For rubidium, the first electron affinity is 0.49 eV.

The element strontium has a first electron affinity of 0.052 eV.